V6Ge2P in P-62m by r2SCAN -> slope of ln(magnetic moment) vs. ln(volume) 6.60, bulk modulus B 121 GPa
La14ZnIn in P4/mmm by r2SCAN -> slope of ln(magnetic moment) vs. ln(volume) 3.59, bulk modulus B 26.7 GPa
GaZnCr4C2 in P-6m2 by r2SCAN -> slope of ln(magnetic moment) vs. ln(volume) 1.17, bulk modulus B 134 GPa
Zn3FeSc4 in P4/mmm by r2SCAN -> slope of ln(magnetic moment) vs. ln(volume) 1.32, bulk modulus B 77.4 GPa
Ti3VGa2 in P-3m1 by r2SCAN -> slope of ln(magnetic moment) vs. ln(volume) 3.24, bulk modulus B 125 GPa
Fe4BaP12 in Im-3 by r2SCAN -> slope of ln(magnetic moment) vs. ln(volume) 3.48, bulk modulus B 140 GPa
Sn4VTi in I4/mcm by r2SCAN -> slope of ln(magnetic moment) vs. ln(volume) 1.94, bulk modulus B 79.6 GPa
Au7Mn in I4/mmm by r2SCAN -> slope of ln(magnetic moment) vs. ln(volume) 0.16, bulk modulus B 147 GPa
Co8Si in I4/mmm by r2SCAN -> slope of ln(magnetic moment) vs. ln(volume) 0.53, bulk modulus B 196 GPa
ZrSc4Y in Amm2 by r2SCAN -> slope of ln(magnetic moment) vs. ln(volume) 0.70, bulk modulus B 57.3 GPa
GaMgBa2 in Cmcm by r2SCAN -> slope of ln(magnetic moment) vs. ln(volume) 1.69, bulk modulus B 23.3 GPa
Pd3V in P6_3/mmc by r2SCAN -> slope of ln(magnetic moment) vs. ln(volume) 1.82, bulk modulus B 184 GPa [observed: Pd3V (I4/mmm): bulk modulus = 180.3 GPa (ultrasonic sound velocities at 10 MHz)]
Cr4Mo3W in Pmmm by r2SCAN -> slope of ln(magnetic moment) vs. ln(volume) 10.3, bulk modulus B 245 GPa
ZnCo2V in P4/mmm by r2SCAN -> slope of ln(magnetic moment) vs. ln(volume) 1.68, bulk modulus B 175 GPa
ZnNiFe in I4mm by r2SCAN -> slope of ln(magnetic moment) vs. ln(volume) 0.76, bulk modulus B 155 GPa
Ba6IrPt2Au in R3 by r2SCAN -> slope of ln(magnetic moment) vs. ln(volume) -1.17, bulk modulus B 27.3 GPa
ZrVAl in Imma by r2SCAN -> slope of ln(magnetic moment) vs. ln(volume) 1.84, bulk modulus B 111 GPa
RuMnYSi2 in I-4m2 by r2SCAN -> slope of ln(magnetic moment) vs. ln(volume) 0.93, bulk modulus B 143 GPa
MoMn2Se4 in P1 by r2SCAN -> slope of ln(magnetic moment) vs. ln(volume) 0.74, bulk modulus B 31.7 GPa
ThMn12 in I-4m2 by r2SCAN -> slope of ln(magnetic moment) vs. ln(volume) 0.73, bulk modulus B 67.3 GPa
Ag4Sc4La5 in I4/m by r2SCAN -> slope of ln(magnetic moment) vs. ln(volume) 2.08, bulk modulus B 48.8 GPa
Sc2S in P4/nmm by r2SCAN -> slope of ln(magnetic moment) vs. ln(volume) 1.03, bulk modulus B 76.8 GPa
Sn3Pd12Mo in P4/mmm by r2SCAN -> slope of ln(magnetic moment) vs. ln(volume) 1.42, bulk modulus B 176 GPa
Al2CoY6 in Imm2 by r2SCAN -> slope of ln(magnetic moment) vs. ln(volume) 0.60, bulk modulus B 55.1 GPa